First-principles data

At the a learned potential, harmonic, on a structure that the potential relaxed and DFT didn't level, K2MnSe4 in I-42d shows an ω_upper/ω_lower of the lowest phonon gap (MLIP, 1 if none) of 1.16, a vibrational zero-point energy calculated with a machine learning force field of 23.0 meV atom⁻¹ and a vibrational contribution to the entropy at T = 298 K (ML potential) of 305.9 J/(mol K).
At the a learned potential, harmonic, at constant volume, on a structure that the potential relaxed and DFT didn't level, ScZr2Ga2 in P4/mbm shows a harmonic heat capacity at 298 K by a learned potential of 118.0 J/(mol K).
According to GGA-PBEsol, CaPd2P2 in I4/mmm has a softest optical mode frequency at q = 0 (negative if unstable) of 80.07 cm-1, a linear CTE α_avg (300 K) of 13.84 ×10⁻⁶ K⁻¹, a thermodynamic Grüneisen parameter γ_th at 300 K of 2.215, an isobaric heat capacity at 300 K of 119.40 J/(mol K) and a S(298.15 K) of 162.05 J/(mol K).
At the PET-OMAD-S (machine-learned potential) level, Ba4Te3Se in Pm-3m shows a linear CTE α_avg (300 K) of 18.27 ×10⁻⁶ K⁻¹, a thermodynamic Grüneisen parameter γ_th at 300 K of 1.748, an isobaric heat capacity at 300 K of 202.48 J/(mol K) and a S(298.15 K) of 403.92 J/(mol K).
At the GGA-PBEsol level, α-Ti shows a softest optical mode frequency at q = 0 (negative if unstable) of 126.5 cm-1, a linear CTE α_avg (300 K) of 7.448 ×10⁻⁶ K⁻¹, a thermodynamic Grüneisen parameter γ_th at 300 K of 1.101, an isobaric heat capacity at 300 K of 24.32 J/(mol K) and a S(298.15 K) of 31.76 J/(mol K). Measurements on it find a linear thermal expansion coefficient of 8.6 10⁻⁶/K (polycrystal, 298 K, CRC Handbook value), a Grüneisen parameter of 1.09 (zero-pressure value), a heat capacity of 25.3 J/(mol K) (solid) and a standard entropy of 7.24 cal/(mol K) (α, 298 K).
At the a learned potential, quasi-harmonic to first order, at constant pressure, on a structure that the potential relaxed and DFT didn't level, MgMoZn8 in P-3m1 shows a C_p at 300 K (MLIP) of 246 J/(mol K).
According to r²SCAN, quasi-harmonic to first order, at constant pressure, with the electrons' part, if any, melilite Sr2FeSi2O7 has a heat capacity at constant pressure at 300 K (r2SCAN) of 217 J/(mol K).
At the r²SCAN+rVV10, harmonic, at constant volume level, Ta3Te4 in P63/m (element: Te) shows a harmonic heat capacity at 298 K by r2SCAN of 168.7 J/(mol K).